DFT results

According to PBE+D3(BJ), CdZnS$_{2}$ in P-4m2 (+1.2% (001) biaxial strain) has a V/N of 23 A^3/atom.
According to r²SCAN, Hg$_{2}$AuTaF$_{6}$ in P-31m has an energy width ΔE of the transparent range above the lowest plasmon resonance of 0.00 eV, a photon-energy span of the hyperbolic band of 2.64 eV, a CIELAB chroma of 16, a L* of 82, a red–green coordinate a* of -1 and a b* component in CIE L*a*b* color space of 16.
At the r2SCAN+rVV10 level, NSCl in Immm shows a computed band gap of 2.9 eV.
At the PBEsol+U level, wolframite nickel tungsten oxide (under uniaxial strain of +1.5% in the [001] direction) shows a CBM effective mass of 1.13 m0.
At the r2SCAN with independent particles and HSE06's gap, at 589 nm level, Ca$_{2}$P$_{2}$Se$_{6}$ in P2$_{1}$/c shows a birefringence at 589 nm (if below the direct band gap) of 0.094 and a sub-direct-gap refractive index n(589 nm) of 2.67.
At the r²SCAN level, Ca$_{3}$PbS$_{4}$ in Cmmm shows an optical dielectric constant calculated with r2SCAN of 5.62.
At the r²SCAN level, PbWO$_{3}$(TeO$_{3}$) in Cm shows a V/N of 15 A^3/atom.
According to r²SCAN, Li$_{8}$PtO$_{6}$ in R-3 has a CBM effective mass of 3.53 m0.
At the HSE06 level, lanthanum orthotantalate in C2/c shows a computed band gap of 5.7 eV.
At the LDA level, B2 ZrRu in Pm-3m shows a V/N of 16 A^3/atom. Experiment gives ZrRu (Pm-3m) a volume of 17.16 Å³/atom (diffraction).
At the PET-OMAD-S (machine-learned potential) level, chalcopyrite silver thioaluminate shows an elastic stiffness constant C$_{44}$ of 20.47 GPa, a ν$_{H}$ of 0.380, a v$_{L}$ (polycrystal) of 4.907 km/s, an aggregate shear-wave velocity V$_{S}$ of 2.158 km/s and a Debye temperature derived from elastic moduli of 264.1 K.
At the r2SCAN, on the structure from r2SCAN, of the electrons alone, at long wavelengths level, AgB$_{5}$S$_{8}$ in Imm2 shows a n$_{r2SCAN}$ of 2.598 and a r2SCAN birefringence of 0.080.
At the PET-MAD-S 1.6 (machine-learned potential) level, KYTe$_{2}$ in R-3m shows an E$_{f}$ of -1.7 eV atom⁻¹.
At the r²SCAN level, ZrRuTe in F-43m (remark: without LO-TO splitting) shows a highest-frequency Γ mode without LO–TO splitting of 210 1/cm.
At the r2SCAN+rVV10 level, BaCu$_{2}$SiS$_{4}$ in I222 shows a density ρ of 4.02 g/cm3, a decomposition energy (negative if stable) of 48 meV per atom and a cohesive energy of the solid of 4.51 eV atom⁻¹.
At the r²SCAN level, TaMnSi in Pnma shows a decomposition energy (negative if stable) of -84 meV per atom and a density of states at the Fermi level of 0.25 per eV per atom.
According to r²SCAN, YRh$_{3}$Ga$_{2}$ in P-3m1 has a density ρ of 9.47 g/cm3, a cohesive energy of the solid of 5.16 eV atom⁻¹ and a density of states at the Fermi level of 0.37 per eV per atom.
According to r2SCAN+rVV10, BiInTe3 in R3m has an ε(0) of 57.
At the PBEsol level, lime (CaO) (P = 15 GPa) shows an a-axis lattice constant of 4.607 angstrom, a density ρ of 3.810 g/cm3, a mean nearest-neighbor separation of 2.303 angstrom, a minimum first-shell distance around O of 2.303 angstrom, a first-shell O bond distance (max.) of 2.303 angstrom and a dilatation ΔV/V of -9.817 %. Measurements on CaO (Fm-3m) at ambient pressure find a density of 3.37 g/cm³ (298 K). Measurements on CaO (rock salt, Fm-3m) at ambient pressure find a = 4.811 Å (single crystal, 297 K, X-ray diffraction).
According to r2SCAN+D4, gallium monosulfide in C2/m has a lowest Γ-point optical vibrational wavenumber of 120 1/cm and a wavenumber of the highest vibrational mode at the Brillouin zone center with TO–LO splitting of 366 1/cm.
At the PBEsol with the coupling to phonons level, LiHg3 in P63/mmc shows an electronic specific heat coefficient γ of 4.56 mJ/(mol K²).
According to PBEsol, wurtzite-derived magnesium germanium nitride (under uniaxial strain of +1% in the [010] direction) has a hole conductivity effective mass (directional harmonic mean) of 0.560 m0, an energy relative to the unstrained structure of 0.645 meV per atom and a uniaxial stress (+ tensile, − compressive) of 1.829 GPa.
At the PBEsol level, ZrS2 in Fm-3m shows a V/N of 20 A^3/atom.
At the r²SCAN level, PuMgNi in Cmcm shows an E$_{f}$ of -0.1 eV atom⁻¹.
According to r²SCAN, NaCaCu$_{2}$Sb$_{2}$ in P-3m1 has a V/N of 24 A^3/atom.
At the vdW-DF-cx level, NbTe$_{2}$I$_{2}$ in C2/m shows an exfoliation energy per unit area of 17.5 meV/Å^2.
At the PBEsol level, tetragonal lead(II) titanate (+1.6% (001) biaxial strain) shows a computed band gap of 1.7 eV.
According to PET-OMAD-S (machine-learned potential), MnP-type platinum monosilicide has a shear modulus (VRH average) of 66.19 GPa, a VRH Young's modulus of 177.8 GPa, a ν$_{H}$ of 0.343, a v$_{L}$ (polycrystal) of 4.711 km/s, an aggregate shear-wave velocity V$_{S}$ of 2.305 km/s and a Debye temperature derived from elastic moduli of 313.4 K.
At the PBEsol level, ZrMoN$_{2}$ in P-6m2 shows a Debye temperature derived from elastic moduli of 610.3 K.
According to r2SCAN+rVV10, Zr$_{2}$CH$_{2}$ in P-3m1 has a density ρ of 6.13 g/cm3, a decomposition energy (negative if stable) of -126 meV per atom, a cohesive energy of the solid of 5.80 eV atom⁻¹ and a density of states at the Fermi level of 0.13 per eV per atom.
According to LDA, InAl$_{2}$P$_{2}$As in I-4m2 has a lowest optical phonon frequency at Γ (imaginary shown as negative) of 79.14 1/cm.
According to PBE, double perovskite NaBa$_{2}$ReO$_{6}$ has a density ρ of 6.55 g/cm3 and a cohesive energy of the solid of 5.46 eV atom⁻¹.